First-principles data

crystal; space group; system; theory; remark; result; measured
α-GeTe; R3m; +1% biaxial strain in the (11-20) plane; CHGNet 0.3.0 (machine-learned potential); -; lowest optical phonon at the zone centre (negative if imaginary) 40.49 cm⁻¹; -
HfCuSn; P63mc; -; DFT-r2SCAN; -; theoretical band gap 0.0 eV; -
Mn₄NaAsSe₃; Pmm2, #25; -; DFT-r2SCAN; -; net magnetic moment 0.0 μB/atom; -
InCl3; P63/mcm; -; r2SCAN+rVV10; -; "highest vibration at Γ, without the longitudinal shift 325 cm⁻¹; strongest Raman line between 120 and 400 cm⁻¹ 300 cm⁻¹; scattering efficiency of the strongest Raman line between 120 and 400 cm⁻¹ 379.3 10⁻⁹ per cm and steradian; scattering efficiency of all the Raman lines between 120 and 400 cm⁻¹, longitudinal ones aside 498.1 10⁻⁹ per cm and steradian; share of the strongest Raman line between 120 and 400 cm⁻¹ in the area of all above 50 cm⁻¹, longitudinal ones aside 76 %"; -
TlAgHg2Te4; I-42m; -; DFT-r2SCAN; -; "density 7.18 g/cm³; energy above competing phases 15 meV/atom; cohesive energy 2.05 eV/atom; states at Fermi level 0.005 per eV per atom"; -
PbLi₂SiS₄; I4̄2m, #121; -; r2SCAN+rVV10; -; "density 3.90 g/cm³; energy above competing phases -17 meV/atom; cohesive energy 4.03 eV/atom"; -
RhMgSi; P4/nmm, #129; -; DFT-r2SCAN; -; formation energy -0.7 eV/atom; -
V₂Rb₄O₇; C2/m, #12; -; DFT-r2SCAN; -; "density 3.57 g/cm³; energy above competing phases 25 meV/atom; cohesive energy 4.91 eV/atom"; -
Hf2TiC2N; P-3m1; -; DFT-PBEsol; -; bulk modulus 260 GPa; -
Cu₂AgO₄; Pnnm, #58; -; DFT-PBE; -; net magnetic moment 0.0 μB/atom; -
NbIr3; Pm-3m; -; DFT-PBE; -; bulk modulus 316 GPa; -
Cd₃I₂(011̄2) surface; P3̄m1, #164; -; r2SCAN+rVV10; perhaps lowered by a distortion; surface energy 0.0 J/m2; -
SiGe; P3̄m1, #164; +2% equibiaxial strain in (0001); DFT-HSE06; -; theoretical smallest direct gap 0.396 eV; -
MnO(OH)2; Cc; -; r2SCAN+U+rVV10; -; net magnetic moment 0.0 μB/atom; -
Nb4CoBe; P4/mbm; -; DFT-r2SCAN; -; "density 8.04 g/cm³; energy above competing phases 33 meV/atom; cohesive energy 5.80 eV/atom; states at Fermi level 0.93 per eV per atom"; -
Zn₂AlMg₅; Amm2, #38; -; DFT-PBE; -; mean distance from Zn to its 12 nearest neighbours 3.013 Å; -
cubic CdCsBr₃; -; -; DFT-PBE; doubtful; hole mass (harmonic mean over directions) 1.221 m_e; -
MgSc₃H₆; P3̄m1, #164; -; DFT-r2SCAN; -; formation energy -0.6 eV/atom; -
NaTe; P2₁/c, #14; -; r2SCAN+rVV10; -; formation energy -0.8 eV/atom; NaTe (phase not stated): formation enthalpy = -41.4 kcal/mol, or -0.898 eV/atom (298 K)
GeSeS; Pm; -; r2SCAN+D4; -; net magnetic moment 0.0 μB/atom; -
ReVBr₆; R3, #146; -; r2SCAN+U+rVV10; -; "magnetisation 0.00 T; lead of parallel spins over the best other order -34 meV per magnetic atom"; -
ScN; Fm-3m; on the lattice of TiN; DFT-PBEsol; -; theoretical band gap 0.0 eV; unstrained ScN (Fm-3m): band gap = 0.9 eV
zinc blende CdTe; F4̄3m, #216; +1% equibiaxial strain in (001); DFT-PBEsol; -; "lowest optical phonon at the zone centre (negative if imaginary) 139.1 cm⁻¹; mean lattice thermal conductivity at 300 K 6.431 W/(m K); lattice thermal conductivity across the c axis at 300 K 6.439 W/(m K); lattice thermal conductivity along the c axis at 300 K 6.416 W/(m K); mean lattice thermal conductivity at 300 K with a single isotope of each element 6.582 W/(m K)"; "unstrained CdTe (F-43m): thermal conductivity = 0.06 W/(cm K) (298 K, approximate value); unstrained CdTe (zincblende, F-43m): thermal conductivity = 0.06 W/(cm K)"
ZnV2O6; C2; -; r2SCAN+rVV10; -; theoretical band gap 2.9 eV; ZnV2O6 (C2/m): band gap = 2.09 eV (powder, diffuse reflectance)
LaCu2; P6/mmm; -; DFT-PBEsol; -; "resistivity times mean free path, ρλ (mean over directions) 10.98 10⁻¹⁶ Ω m²; resistivity times mean free path, ρλ (in the basal plane) 9.510 10⁻¹⁶ Ω m²; resistivity times mean free path, ρλ (along c) 15.88 10⁻¹⁶ Ω m²; Poisson's ratio (Hill average) 0.378; longitudinal speed of sound in a polycrystal 3.717 km/s; transverse speed of sound in a polycrystal 1.645 km/s"; -
FeOF; Pmmn, #59; -; r2SCAN+rVV10; -; "density 4.63 g/cm³; energy above competing phases 81 meV/atom; cohesive energy 4.95 eV/atom"; FeOF (rutile, P42/mnm): density = 4.58 g/cm³ (X-ray density, X-ray cell)
Nb₅Ge₃; P6₃/mcm, #193; -; DFT-r2SCAN; -; formation energy -0.5 eV/atom; -
AlOsTa; P4/nmm, #129; -; DFT-r2SCAN; -; "mean linear thermal expansion at 300 K in the full quasi-harmonic approximation by r2SCAN 6.5 10⁻⁶/K; share of the positive part of the expansion at 300 K that modes with a negative Grüneisen parameter cancel, by r2SCAN 0.0 %"; -
MnThSiN; P4/nmm, #129; -; r2SCAN+rVV10; -; volume 18 Å³/atom; -
BaLi₂GeS₄; I4̄2m, #121; -; r2SCAN+rVV10; -; "change of the mean refractive index with pressure 13.94 10⁻³ per GPa; largest stress-optic coefficient 8.17 per TPa; largest acousto-optic figure of merit for longitudinal sound 8.42 10⁻¹⁵ s³/kg; largest Brillouin figure n⁷p²/ρv 325 10⁻⁹ m² s/kg"; -
fcc Au; -; -1% equibiaxial strain in (001); DFT-PBE; -; "resistivity times mean free path, ρλ (in the basal plane) 8.737 10⁻¹⁶ Ω m²; resistivity times mean free path, ρλ (along c) 8.636 10⁻¹⁶ Ω m²; mean in-plane stress, positive in tension -0.692 GPa"; -
Ga₃Ni₂; P3̄m1, #164; (0001)-plane biaxial strain: +2%, cell clamped out of plane; DFT-PBEsol; -; "resistivity from phonons at 300 K (in the basal plane) 7.684 μΩ cm; resistivity from phonons at 300 K (along c) 11.30 μΩ cm; electron-phonon coupling constant λ 0.198; electrons' mean free path at 300 K 16.68 nm"; -